1. bixbyite Sc₂O₃, Al_Sc–Mg_Sc center: HSE (remark: the host may rearrange around Al_Sc–Mg_Sc(+2); the host may rearrange around Mg_Sc(+1)) E_b (Al_Sc⁺ + Mg_Sc⁺ ⇌ (Al_Sc–Mg_Sc)²⁺, energy released on pairing) 0.16 eV
2. hexagonal SrCuOSe in P6₃mc, hexagonal: r²SCAN elastic stiffness C11 102 GPa, elastic stiffness C12 57.5 GPa, elastic stiffness C13 44.1 GPa, elastic stiffness C33 78.4 GPa, elastic stiffness C44 25.6 GPa
3. beryllium oxide (10-10) on iron diarsenide (010): r²SCAN+rVV10 with HSE06 band edges valence band offset ΔE_v (positive if lower in FeAs₂) -2.64 eV, conduction band offset ΔE_c (positive if lower in FeAs₂) 5.63 eV
4. rhombohedral MnCo₆Ni₆B in R-3, rhombohedral: r²SCAN volumetric mass density 8.58 g cm⁻³, energy above the convex hull of competing phases 139 meV/atom, E_coh per atom 4.69 eV/atom, density of states at the Fermi level 0.92 per eV per atom
5. tetragonal ScMn in P4/mmm, tetragonal: r²SCAN (remark: the magnetic order is undecided) magnetization M 0.00 Bohr magnetons per atom
6. monoclinic Ti₂VS₄ in C2/m, monoclinic: r²SCAN d ln M/d ln V 1.99, bulk modulus −V(∂P/∂V) 81.6 GPa
7. Sr3Au4 in R-3: r²SCAN imaginary part of the interband dielectric function at 3 eV 7.8, imaginary part of the interband dielectric function at 5 eV 4.7
8. PbHfO3 in P4mm: optB86b-vdW volume 14.2 Å³ per atom [experiment: PbHfO3 (Pbam): volume = 13.97 Å³/atom (diffraction)]
9. In₀.₃₁₂₅Ga₀.₆₈₇₅As₀.₃₁₂₅Sb₀.₆₈₇₅–In₀.₁₈₇₅Al₀.₇₅Ga₀.₀₆₂₅As heterointerface, pseudomorphic on InP(001): HSE06+SOC valence band offset ΔE_v (positive if lower in In₀.₁₈₇₅Al₀.₇₅Ga₀.₀₆₂₅As) 1.04 eV, computed energy gap of In₀.₁₈₇₅Al₀.₇₅Ga₀.₀₆₂₅As 1.72 eV
10. trigonal Ce₂PBr₂ in P-3m1, trigonal: r²SCAN+rVV10 magnetization M 0.44 Bohr magnetons per atom
11. orthorhombic Zr₃WN₆ in Cmc2₁, orthorhombic, holes: r²SCAN+SOC absolute Seebeck coefficient S(T = 900 K) at doping level N = 1e+18 cm⁻³ 782 μV K⁻¹, absolute Seebeck coefficient S(T = 900 K) at doping level N = 1e+19 cm⁻³ 584 μV K⁻¹, absolute Seebeck coefficient S(T = 900 K) at doping level N = 1e+20 cm⁻³ 386 μV K⁻¹, absolute Seebeck coefficient S(T = 900 K) at doping level N = 1e+21 cm⁻³ 194 μV K⁻¹
12. Hf3S2Se2Te2 in P3m1, -0.75% biaxial strain in the (0001) plane: HSE06+D3(BJ) volume 24.1 Å³ per atom